Task: estimate the r²SCAN result for WDy₂O₆ in #15.
Answer: V/N 12.6 A^3/atom

Q: What does r²SCAN give for CuRuYSi₂ in #119?
A: The V/N is 15.9 A^3/atom.

Q: What does r²SCAN+rVV10 give for USmBa₂S₆ in #14?
A: The V/N is 27.8 A^3/atom.

Q: What does r²SCAN give for CaMg3Au in P21/m?
A: The V/N is 23.9 A^3/atom.

Q: What does r²SCAN give for Mn₃P₂ in #155?
A: The V/N is 17.9 A^3/atom.

Q: What does r²SCAN give for Ho₂PbS₄ in #62?
A: The V/N is 24.4 A^3/atom.

Q: What does MS0 give for HfNi2Zn in P4/mmm?
A: The V/N is 13.5 A^3/atom.

Task: estimate the r²SCAN result for ZnNi₆Sb in #187.
Answer: V/N 11.8 A^3/atom

Task: estimate the GGA-PBEsol result for Zn4HgO5 in C2/m.
Answer: V/N 10.8 A^3/atom

Q: What does r²SCAN+D4 give for zircon-type VEuO₄?
A: The V/N is 13.8 A^3/atom.

Task: estimate the r²SCAN+D3(BJ) result for TaPt2S3Se3 in P3m1.
Answer: V/N 20.6 A^3/atom

Q: What does MACE-MPA-0 (machine-learned potential) give for CaCo2Ge2 in Fmmm?
A: The V/N is 16.3 A^3/atom.

Task: estimate the GGA-PBEsol result for Rb2InBiCl6 in Fm-3m.
Answer: V/N 34.4 A^3/atom

Q: What does HSE06+D3 give for C₁₄H₁₄Cl₂ZnN₂O in #2?
A: The V/N is 10.8 A^3/atom.
When it is measured, the volume is 11.29 Å³/atom (293 K, diffraction).

Task: estimate the r²SCAN+D3(BJ)+SOC result for RuNbN₂ in #26.
Answer: V/N 11.7 A^3/atom

Q: What does r²SCAN+D3(BJ)-ATM give for PdRb₂F₆ in #225?
A: The V/N is 16.9 A^3/atom.
Measurements on it find a volume of 17.48 Å³/atom (diffraction).

Task: estimate the r²SCAN+rVV10 result for PdBaSb in #109.
Answer: V/N 29.2 A^3/atom

Task: estimate the r²SCAN result for Ta₂ZrN in #129.
Answer: V/N 15.4 A^3/atom

Task: estimate the r²SCAN result for Ti₁₀BSb₆ in #162.
Answer: V/N 17.7 A^3/atom

Q: What does r²SCAN+rVV10 give for NbOCl₂ in #12?
A: The V/N is 20.0 A^3/atom.

Task: estimate the r²SCAN result for WMoSr₂O₆ in #2.
Answer: V/N 12.6 A^3/atom

Q: What does r²SCAN give for Sn₂Rh in #62?
A: The V/N is 20.2 A^3/atom.
Experiment gives Sn2Rh (I4/mcm) a volume of 19.37 Å³/atom (diffraction).

Task: estimate the r²SCAN+rVV10 result for Ca₂CsCl₅ in #65.
Answer: V/N 30.0 A^3/atom

Task: estimate the MACE-MPA-0 (machine-learned potential) result for ε-Bi₂O₃ ((100) biaxial strain, ε = -3%) (remark: doubtful: it relaxed to a cell whose proportions differ from the given one's by over 8%).
Answer: V/N 21.2 A^3/atom
In the lab, unstrained Bi2O3 (Pccn) shows a volume of 17.62 Å³/atom (293 K, diffraction).

Task: estimate the GGA-PBEsol result for Ti₃HfO₈ in #10.
Answer: V/N 10.8 A^3/atom

Task: estimate the mBEEF result for AlN in Fm-3m (-1.2% biaxial strain in the (001) plane).
Answer: V/N 8.0 A^3/atom
As measured, unstrained AlN (P63mc) has a volume of 10.43 Å³/atom (diffraction).

Task: estimate the r²SCAN+rVV10 result for In₂PmKI₆ in #146.
Answer: V/N 45.4 A^3/atom

Q: What does r²SCAN give for TlZnZr₆ in #123?
A: The V/N is 21.4 A^3/atom.

Q: What does r²SCAN give for Sc4AuPSe2 in P2/m?
A: The V/N is 20.4 A^3/atom.

Q: What does PET-MAD-S 1.6 (machine-learned potential) give for kesterite-type SnZnCu₂Se₄?
A: The V/N is 23.2 A^3/atom.
In experiments on SnZnCu2Se4 (I-42m), the volume is 22.93 Å³/atom (diffraction).

Task: estimate the r²SCAN result for Zn₄Pt₂Ca in #139.
Answer: V/N 16.1 A^3/atom

Q: What does B3LYP give for AlB2-type HoB₂?
A: The V/N is 12.1 A^3/atom.
In the lab, it shows a volume of 11.85 Å³/atom (diffraction).